(110)-oriented tetragonal Ga2In3Te5 surface (space group I4/mmm), 12.1 Å slab by r2SCAN meta-GGA => mean NN distance 2.953 angstrom, film thickness (nucleus to nucleus) 9.934 angstrom, separation of the closest pair of atoms 2.818 angstrom
Hf3Ta3In2 (space group I4mm) by r²SCAN+SOC => D(E) averaged from about 0.2 eV below to about 0.2 eV above EF 0.666 states/eV per atom
TlCdBr3 (space group Pnma), (001) surface, 15.2 Å film by PET-OMAD-S (machine-learned potential) => surface energy 0.1 J/m2
trigonal Au2PtSn6 (space group P-31m) by r2SCAN meta-GGA => enthalpy of formation -0.2 eV atom⁻¹
monoclinic Mg3O4Zn (space group C2/m) by r2SCAN meta-GGA => theoretical VBM–CBM gap 3.4 eV
Ba2YInTe5 (space group Cmc21) by r²SCAN+rVV10 => me* along a 0.15 m₀, electron effective mass along [001] 0.27 m₀, electron effective mass along b 1.2 m₀
BrF5 (space group Cmc21), at 4.5 GPa by rVV10 => lowest zone-center optical phonon frequency (negative if imaginary) -68.26 cm^-1
orthorhombic C20H10N4O4 (space group Cmce) by r²SCAN+rVV10 => b-axis hole mass mh,b 5.1 m₀
GeSeS3 (space group C2) by r²SCAN+rVV10 => ρ_calc 3.26 g/cm³, formation energy with respect to competing phases 24 meV per atom, cohesion energy 3.41 eV atom⁻¹
rhombohedral LiMo2NaO12V2 (space group R3) by r²SCAN+rVV10 => ρ_calc 4.19 g/cm³, formation energy with respect to competing phases 63 meV per atom, cohesion energy 5.56 eV atom⁻¹
tetragonal Ag2H12N4O4S (space group P-421c) by r²SCAN+rVV10 shifted to the HSE06 gap => refractive index n (λ → ∞) 1.68, optical dielectric constant 2.83, n at 589 nm 1.71, zero-frequency electronic birefringence Δn(0) 0.095, Δn at 589 nm 0.115, νd 36; vs experiment: refractive index = 1.6899 (single crystal, along c, 293 K)
monoclinic Al2Br8Cu (space group C2/m) by r²SCAN+rVV10 => theoretical VBM–CBM gap 0.9 eV
zinc-blende ZnS (space group F-43m) by r2SCAN meta-GGA => average volume per atom 20 Å³ per atom; vs experiment: volume = 19.78 Å³/atom (diffraction)
Hf2VW3 (space group P4/mmm) by rVV10 => D(E) averaged from about 0.2 eV below to about 0.2 eV above EF 1.305 states/eV per atom
hexagonal In3RuY2 (space group P63/mmc) by r2SCAN meta-GGA => Y-4d N(EF) per eV per Y atom 0.73, Ru-4d N(EF) per eV per Ru atom 0.63, In-5s N(EF) per eV per In atom 0.034, In-5p N(EF) per eV per In atom 0.24
trigonal AlCu4ZnZr2 (space group P-3m1) by PET-OMat-S (machine-learned potential) (remark: without LO-TO splitting) => top zone-centre optical mode 306 cm^-1